{"formula": "HoPdIn", "sg": "P-62m", "case": "(11-20) surface, ending in 2 Ho over In", "xc": "r²SCAN", "electron work function [eV]": 3.5}
{"formula": "AlVN2(10-10) surface", "sg": "No. 194", "xc": "r²SCAN", "electron work function [eV]": 3.3}
{"formula": "Zr2Zn(103) surface", "sg": "No. 139", "case": "top layer Zr2Zn, then Zr2Zn", "xc": "r²SCAN", "electron work function [eV]": 4.2}
{"formula": "YbGa2Al2(103) surface", "sg": "No. 139", "case": "top layer Al, then Ga", "xc": "r²SCAN", "electron work function [eV]": 4.1}
{"formula": "Zr5Sb3P(0001) surface", "sg": "No. 193", "xc": "r²SCAN", "electron work function [eV]": 3.4}
{"formula": "ZnSc8Hf6N15(133) surface", "sg": "No. 12", "xc": "r²SCAN", "electron work function [eV]": 2.0}
{"formula": "A15 V3As", "sg": "Pm-3n", "case": "(110) surface, ending in V over V and V", "xc": "r²SCAN", "electron work function [eV]": 3.7}
{"formula": "ZrPd2In", "sg": "P4/mmm", "case": "(110) surface, 9.6 Å film", "xc": "r²SCAN", "electron work function [eV]": 4.1}
{"formula": "Ba2BiIr3O12", "sg": "C2/m", "case": "(100) surface, ending in BaO3 (out of BaO5) over BiIr", "xc": "r²SCAN", "electron work function [eV]": 4.6}
{"formula": "LiGd4Pd2Sb(101) surface", "sg": "No. 140", "xc": "r²SCAN", "electron work function [eV]": 2.8}
{"formula": "Li6Au(110) surface", "sg": "No. 63", "xc": "GGA-PBEsol", "electron work function [eV]": 2.8}
{"formula": "YNi2Ge2(101) surface", "sg": "No. 139", "case": "top layer Y, then Ni", "xc": "r²SCAN", "electron work function [eV]": 2.6}
{"formula": "Mg2Au2Ag3", "sg": "C2/m", "case": "(100) surface, 8.8 Å film", "xc": "AM05", "electron work function [eV]": 3.2}
{"formula": "ZrAuZn2(110) surface", "sg": "No. 225", "case": "9.0 Å thick layer", "xc": "TM", "electron work function [eV]": 4.3}
{"formula": "CoNiZnGe(110) surface", "sg": "No. 216", "case": "8.1 Å thick layer", "xc": "HSE12s", "remark": "doubtful", "electron work function [eV]": 4.7}
{"formula": "NiFe5B16N16S6", "sg": "C2", "case": "(001) surface", "xc": "r²SCAN", "electron work function [eV]": 5.3}
{"formula": "TbNi4Au", "sg": "F-43m", "case": "(110) surface, ending in 2 Ni over TbNi2Au", "xc": "r²SCAN", "electron work function [eV]": 4.1}
{"formula": "SrOsRhP2", "sg": "I-4m2", "case": "(001) surface", "xc": "r²SCAN", "electron work function [eV]": 1.7}
{"formula": "Mn2Rh(151) surface", "sg": "No. 63", "xc": "r²SCAN", "electron work function [eV]": 4.3}
{"formula": "Mg3Nb6O11", "sg": "P-3m1", "case": "(01-11) surface, ending in Mg over Nb", "xc": "r²SCAN", "electron work function [eV]": 1.9}
{"formula": "L12 TiPt3(111) surface", "sg": "No. 221", "xc": "r²SCAN", "electron work function [eV]": 5.2, "measured": "work function 5.02 eV (single crystal, (111) face, ultraviolet photoelectron spectroscopy)"}
{"formula": "cubic ZrN(110) surface", "case": "top layer ZrN, then ZrN", "xc": "r²SCAN", "electron work function [eV]": 2.8, "measured": "ZrN (Fm-3m): work function 3.9 eV"}
{"formula": "MgCu4Sn(111) surface", "sg": "No. 216", "case": "top layer 3 Cu, then Mg", "xc": "r²SCAN", "electron work function [eV]": 4.9}
{"formula": "TiPd6In(101) surface", "sg": "No. 123", "case": "top layer 2 Pd, then TiPd", "xc": "r²SCAN", "electron work function [eV]": 4.3}